First-principles data

VMn<sub>2</sub>Co (Fm-3m, no. 225)
functional: PBEsol+DMFT
electronic specific-heat coefficient γ: 157.32 mJ/(mol K²)

AmO2 (Fm-3m)
functional: r²SCAN
convex hull distance ΔE<sub>hull</sub>: 0.0 meV atom⁻¹
cohesive energy: 5.75 eV per atom
density of states at the Fermi level: 0.70 per eV per atom
bare Sommerfeld coefficient: 4.92 mJ/(mol K²)
crystallographic density D<sub>x</sub>: 11.72 g/cc
E<sub>form</sub> (SOC): -3.211 eV per atom
experimental value: density 11.68 g/cm³ (cubic, 298 K), formation enthalpy -932.2 kJ/mol (298 K)

ScV<sub>6</sub>Ge<sub>6</sub> (P6/mmm, no. 191)
functional: r²SCAN, quasi-harmonic to first order, at constant pressure, with the electrons' part, if any
C<sub>p</sub>(300 K) from r2SCAN: 303 J/(mol K)

amorphous Ga38In34Zn28 oxide
functional: r²SCAN+rVV10
remark: a learned potential made the glass
vibrational entropy at 300 K: 2.62 k_B per atom
zero-point vibrational energy: 63.6 meV atom⁻¹

Th<sub>2</sub>Pd (I4/mcm, no. 140)
functional: r²SCAN
convex hull distance ΔE<sub>hull</sub>: 1 meV atom⁻¹
cohesive energy: 5.84 eV per atom
density of states at the Fermi level: 0.97 per eV per atom
bare Sommerfeld coefficient: 6.87 mJ/(mol K²)
crystallographic density D<sub>x</sub>: 11.86 g/cc
E<sub>form</sub> (SOC): -0.527 eV per atom

Sr4Ag3Ga (Pmm2)
functional: r²SCAN
convex hull distance ΔE<sub>hull</sub>: 30 meV atom⁻¹
cohesive energy: 2.64 eV per atom
density of states at the Fermi level: 0.67 per eV per atom
bare Sommerfeld coefficient: 12.72 mJ/(mol K²)
crystallographic density D<sub>x</sub>: 4.90 g/cc

C<sub>6</sub>H<sub>6</sub>N<sub>9</sub>Na<sub>3</sub>O<sub>3</sub> (P-62c, no. 190)
functional: r²SCAN+rVV10
S<sub>vib</sub>(50 K): 30 J/(mol K)
S<sub>vib</sub>(100 K): 111 J/(mol K)
S<sub>vib</sub>(200 K): 270 J/(mol K)
S<sub>vib</sub>(298 K): 400 J/(mol K)
S<sub>vib</sub>(600 K): 702 J/(mol K)
S<sub>vib</sub>(1000 K): 975 J/(mol K)

AuRhF6 (R-3)
functional: r²SCAN
C<sub>v</sub>(50 K): 36.8 J/(mol K)
C<sub>v</sub>(100 K): 84.0 J/(mol K)
C<sub>v</sub>(200 K): 142.4 J/(mol K)
C<sub>v</sub>(298 K): 168.0 J/(mol K)
C<sub>v</sub>(600 K): 190.4 J/(mol K)
C<sub>v</sub>(1000 K): 196.0 J/(mol K)

Mg<sub>14</sub>HfSb (Amm2, no. 38)
functional: r²SCAN
convex hull distance ΔE<sub>hull</sub>: 92 meV atom⁻¹
cohesive energy: 2.06 eV per atom
density of states at the Fermi level: 0.46 per eV per atom
bare Sommerfeld coefficient: 17.6 mJ/(mol K²)
crystallographic density D<sub>x</sub>: 2.99 g/cc
E<sub>form</sub> (SOC): -0.005 eV per atom

β-V<sub>2</sub>O<sub>5</sub>
functional: r²SCAN+rVV10
S<sub>vib</sub>(50 K): 4.9 J/(mol K)
S<sub>vib</sub>(100 K): 23.8 J/(mol K)
S<sub>vib</sub>(200 K): 72.8 J/(mol K)
S<sub>vib</sub>(298 K): 116.9 J/(mol K)
S<sub>vib</sub>(600 K): 216.3 J/(mol K)
S<sub>vib</sub>(1000 K): 299.6 J/(mol K)
experimental value: V2O5 (orthorhombic, Pmmn): standard entropy 131 J/(mol K) (298 K)

Sc<sub>2</sub>ZrZn (Imm2, no. 44)
functional: r²SCAN
convex hull distance ΔE<sub>hull</sub>: 76 meV atom⁻¹
cohesive energy: 3.95 eV per atom
density of states at the Fermi level: 0.97 per eV per atom
bare Sommerfeld coefficient: 9.16 mJ/(mol K²)
crystallographic density D<sub>x</sub>: 4.81 g/cc

bcc Mo
functional: r²SCAN
London penetration depth λ<sub>L</sub>: 27 nm
coherence length: 1300 nm
γ (with electron-phonon mass enhancement): 1.8 mJ/(K² mol of formula units)
spin-summed density of states at the Fermi energy: 0.54 per eV per atom
plasma frequency: 8.7 eV
root-mean-square Fermi velocity: 0.91 ×10⁶ m/s
experimental value: Sommerfeld coefficient 1.8 mJ/(mol K²) (bcc), plasma energy 7.46 eV (by Drude fit to optical constants)

CoRh<sub>2</sub>Al<sub>8</sub> (Immm, no. 71)
functional: r²SCAN
convex hull distance ΔE<sub>hull</sub>: 103 meV atom⁻¹
cohesive energy: 4.57 eV per atom
density of states at the Fermi level: 0.26 per eV per atom
bare Sommerfeld coefficient: 6.8 mJ/(mol K²)
crystallographic density D<sub>x</sub>: 5.03 g/cc

TaNi<sub>7</sub> (Fm-3m, no. 225), constrained to the CrNi<sub>7</sub> lattice
functional: PBEsol+DMFT
electronic specific-heat coefficient γ: 40.120 mJ/(mol K²)

NiGaTe2 (I-42d)
functional: r²SCAN+rVV10
convex hull distance ΔE<sub>hull</sub>: 114 meV atom⁻¹
cohesive energy: 3.46 eV per atom
density of states at the Fermi level: 0.55 per eV per atom
bare Sommerfeld coefficient: 5.16 mJ/(mol K²)
crystallographic density D<sub>x</sub>: 6.20 g/cc
E<sub>form</sub> (SOC): -0.212 eV per atom

corundum V2O3 (R-3c), -1% biaxial strain in the (11-20) plane
functional: PBEsol+DMFT
electronic specific-heat coefficient γ: 39.095 mJ/(mol K²)

MnNi<sub>4</sub> (Immm, no. 71)
functional: r²SCAN
convex hull distance ΔE<sub>hull</sub>: 74 meV atom⁻¹
cohesive energy: 4.46 eV per atom
density of states at the Fermi level: 0.69 per eV per atom
bare Sommerfeld coefficient: 8.15 mJ/(mol K²)
crystallographic density D<sub>x</sub>: 8.62 g/cc

Li2Tl (Cmcm)
functional: r²SCAN, harmonic
r2SCAN ratio of the top to the bottom of the first phonon gap (1 if gapless): 1.32
zero-point vibrational energy (ZPVE) from the r2SCAN meta-GGA: 36.4 meV atom⁻¹
r2SCAN vibrational entropy at 298 K: 103.2 J/(mol K)

CoRuSi (P4/nmm)
functional: r²SCAN
convex hull distance ΔE<sub>hull</sub>: 115 meV atom⁻¹
cohesive energy: 5.56 eV per atom
density of states at the Fermi level: 0.69 per eV per atom
bare Sommerfeld coefficient: 4.92 mJ/(mol K²)
crystallographic density D<sub>x</sub>: 8.53 g/cc

Ca2Ir2Zn3 (C2/m)
functional: r²SCAN
convex hull distance ΔE<sub>hull</sub>: 46 meV atom⁻¹
cohesive energy: 3.69 eV per atom
density of states at the Fermi level: 0.45 per eV per atom
bare Sommerfeld coefficient: 7.35 mJ/(mol K²)
crystallographic density D<sub>x</sub>: 8.10 g/cc
E<sub>form</sub> (SOC): -0.419 eV per atom

pyrite-type PtP<sub>2</sub>
functional: GGA-PBEsol
lowest optical-branch frequency at the BZ center (negative for an imaginary mode): 126.4 cm-1
linear CTE α<sub>avg</sub> (300 K): 4.941 10⁻⁶/K
Grüneisen coefficient at a temperature of 300 K: 1.310
Cp (300 K): 62.31 J/(mol K)
absolute entropy at 298.15 K: 63.18 J/(mol K)

BaAuIn (P-62m)
functional: r²SCAN
convex hull distance ΔE<sub>hull</sub>: 38 meV atom⁻¹
cohesive energy: 3.32 eV per atom
density of states at the Fermi level: 0.62 per eV per atom
bare Sommerfeld coefficient: 4.38 mJ/(mol K²)
crystallographic density D<sub>x</sub>: 8.47 g/cc
E<sub>form</sub> (SOC): -0.698 eV per atom

GaZr<sub>4</sub>N<sub>3</sub> (P6<sub>3</sub>/mmc, no. 194)
functional: r²SCAN
C<sub>v</sub>(50 K): 26.4 J/(mol K)
C<sub>v</sub>(100 K): 76.8 J/(mol K)
C<sub>v</sub>(200 K): 136.8 J/(mol K)
C<sub>v</sub>(298 K): 164.0 J/(mol K)
C<sub>v</sub>(600 K): 189.6 J/(mol K)
C<sub>v</sub>(1000 K): 196.0 J/(mol K)

pure Ni<sub>2</sub>Zn<sub>11</sub>
functional: r²SCAN
volume change relative to the constituent elements: -4.71 %
formation energy: -209.6 kJ/mol
energy above the convex hull of competing phases: -111.5 kJ/mol
modulus of elasticity: 140.700 GPa
B: 117.7 GPa
shear modulus (μ): 54.1 GPa

PuVCl6 (C2/m)
functional: r²SCAN+U+rVV10
convex hull distance ΔE<sub>hull</sub>: 82 meV atom⁻¹
density of states at the Fermi level: 0.54 per eV per atom
bare Sommerfeld coefficient: 10.24 mJ/(mol K²)
crystallographic density D<sub>x</sub>: 4.08 g/cc
E<sub>form</sub> (SOC): -1.881 eV per atom

TeSe (Fm-3m, no. 225)
functional: r²SCAN+rVV10
convex hull distance ΔE<sub>hull</sub>: 129 meV atom⁻¹
cohesive energy: 2.49 eV per atom
density of states at the Fermi level: 0.52 per eV per atom
bare Sommerfeld coefficient: 2.44 mJ/(mol K²)
crystallographic density D<sub>x</sub>: 6.42 g/cc
E<sub>form</sub> (SOC): 0.104 eV per atom

Ti<sub>2</sub>V<sub>2</sub>Rh (I4/mmm, no. 139)
functional: r²SCAN
convex hull distance ΔE<sub>hull</sub>: 0.0 meV atom⁻¹
cohesive energy: 5.24 eV per atom
density of states at the Fermi level: 0.84 per eV per atom
bare Sommerfeld coefficient: 9.85 mJ/(mol K²)
crystallographic density D<sub>x</sub>: 6.86 g/cc

amorphous In<sub>20.5</sub>Sn<sub>11</sub>Zn<sub>7.9</sub>O<sub>60.6</sub>
functional: r²SCAN+rVV10
remark: a learned potential made the glass
vibrational entropy at 300 K: 2.62 k_B per atom
zero-point vibrational energy: 62.2 meV atom⁻¹

LaZrPd<sub>2</sub> (P4/mmm, no. 123)
functional: r²SCAN
convex hull distance ΔE<sub>hull</sub>: 84 meV atom⁻¹
cohesive energy: 5.13 eV per atom
density of states at the Fermi level: 0.84 per eV per atom
bare Sommerfeld coefficient: 7.96 mJ/(mol K²)
crystallographic density D<sub>x</sub>: 8.54 g/cc

TiTa2O6 (P42/mnm)
functional: r²SCAN
convex hull distance ΔE<sub>hull</sub>: 24 meV atom⁻¹
cohesive energy: 7.23 eV per atom
density of states at the Fermi level: 0.07 per eV per atom
bare Sommerfeld coefficient: 1.44 mJ/(mol K²)
crystallographic density D<sub>x</sub>: 8.06 g/cc
E<sub>form</sub> (SOC): -3.040 eV per atom

CaPt<sub>2</sub>Bi<sub>2</sub> (P2<sub>1</sub>/m, no. 11)
functional: r²SCAN+rVV10
convex hull distance ΔE<sub>hull</sub>: 102 meV atom⁻¹
cohesive energy: 4.46 eV per atom
density of states at the Fermi level: 0.43 per eV per atom
bare Sommerfeld coefficient: 5.10 mJ/(mol K²)
crystallographic density D<sub>x</sub>: 11.5 g/cc
E<sub>form</sub> (SOC): -0.467 eV per atom

Nb<sub>5</sub>Ga<sub>2</sub>Sn (Fmmm, no. 69)
functional: r²SCAN
convex hull distance ΔE<sub>hull</sub>: 8 meV atom⁻¹
cohesive energy: 5.50 eV per atom
density of states at the Fermi level: 0.67 per eV per atom
bare Sommerfeld coefficient: 12.56 mJ/(mol K²)
crystallographic density D<sub>x</sub>: 8.53 g/cc
E<sub>form</sub> (SOC): -0.364 eV per atom